First-principles data

Crystal, Space group, Case, Method, Remark, Result, observed
NaBa3Eu3Si6O20, "Ama2, no. 40", -, HSE06, -, calculated Eg^dir 3.50 eV, -
K2ThP2, "P-3m1, no. 164", -, HSE06, -, calculated Eg^dir 1.93 eV; calculated band gap with SOC 1.67 eV; calculated Eg^dir (with SOC) 1.91 eV, -
Magnéli phase trivanadium pentoxide, "P2/c, no. 13", -, r2SCANh, -, calculated Eg^dir 1.34 eV; mass density 4.74 g/cc; energy relative to competing phases -15 meV/atom, "optical gap = 0.62 eV (semiconducting low-temperature phase, single crystal, 296 K, direct-transition plot, approximate, reflectance), density = 4.76 g/cm³ (Magnéli phase)"
lead telluride (PbTe), "P6_3/mmc, no. 194", -, HSE06, -, calculated Eg^dir 0.80 eV, "PbTe (rocksalt, Fm-3m): smallest direct gap = 0.32 eV (300 K, direct)"
Sr2NiRhO5, "Cc, no. 9", -, HSE06, -, calculated Eg^dir 1.09 eV, -
AgRhTeO6, P-31c, -, HSE06, -, calculated Eg^dir 0.54 eV, -
Rb2Pm2HfTe6, "C2/m, no. 12", -, HSE06, 4f levels left out, calculated Eg^dir 2.14 eV; calculated band gap with SOC 1.20 eV; calculated Eg^dir (with SOC) 1.77 eV, -
Tl2Cd(TeO3)2, "C2/m, no. 12", -, r2SCAN+rVV10, -, calculated Eg^dir 2.20 eV; calculated band gap with SOC 1.76 eV, -
Zn2P2S6, C2/m, on the r2SCAN+rVV10 structure, G0W0@PBE, -, calculated Eg^dir 3.71 eV, -
perovskite neodymium scandate, -, using the r²SCAN-relaxed structure, LAK, 4f levels left out, calculated Eg^dir 5.09 eV, "NdScO3 (Pnma): band gap = 5.52 eV (film, ellipsometry)"
Hg3BeTe4, "I-42m, no. 121", -, GW (G0W0@r2SCAN), -, calculated Eg^dir 0.90 eV; quasiparticle renormalization factor Z at the VBM 0.74; renormalisation factor Z at the conduction-band minimum 0.76; calculated band gap with SOC 0.64 eV; calculated Eg^dir (with SOC) 0.64 eV, -
BaAgPSb (Sb content 76.7%), "P6_3/mmc, no. 194", random solid solution, HSE06, -, calculated Eg^dir 1.11 eV; calculated band gap bowing parameter -0.10 eV, -
α-quartz BeF2, P3121, -, r2SCAN0, -, calculated Eg^dir 12.35 eV; mass density 2.41 g/cc; energy relative to competing phases -2105 meV/atom, "BeF2 (amorphous, glass): density = 1.982 g/cm³"
C13H10N2O2, "P-1, no. 2", -, HSE06, -, calculated Eg^dir 4.00 eV; calculated band gap with SOC 3.98 eV, -
Ba4OBr6, P63mc, -, HSE06, -, calculated Eg^dir 5.78 eV; calculated band gap with SOC 5.70 eV, -
AlNbO3, "C2/m, no. 12", -, r2SCAN, -, calculated Eg^dir 1.47 eV, -
lanthanum oxide (La2O3), "R-3c, no. 167", -, HSE06, -, calculated Eg^dir 5.48 eV; calculated band gap with SOC 5.15 eV, "La2O3 (C-form, Ia-3): optical gap = 5.6 eV (film, onset of strong absorption, UV absorption edge); La2O3 (P-3m1): band gap = 6.0 eV"
RbFe2Cl6, "C2, no. 5", -, HSE06, -, calculated Eg^dir 1.83 eV, -
Cs2AuHCl6, "I4/mmm, no. 139", -, HSE06, -, calculated Eg^dir 2.79 eV; calculated band gap with SOC 2.78 eV; calculated Eg^dir (with SOC) 2.80 eV, -
RbNaTiBr6, "P312, no. 149", -, HSE06, -, calculated Eg^dir 2.97 eV; calculated band gap with SOC 2.84 eV, -
BiCu5S4, "Pmmn, no. 59", -, r2SCAN, -, calculated Eg^dir 0.22 eV; calculated band gap with SOC 0.00 eV, -
BaMgTiTe4, "I-4, no. 82", -, r2SCAN, -, calculated Eg^dir 1.11 eV, -
gold(I) fluoride (AuF), "P2_1/m, no. 11", -, HSE06, -, calculated Eg^dir 0.46 eV; calculated band gap with SOC 0.22 eV; calculated Eg^dir (with SOC) 0.52 eV, -
C26H32F2S2, "P-1, no. 2", -, HSE06, -, calculated Eg^dir 2.98 eV; calculated band gap with SOC 2.98 eV, -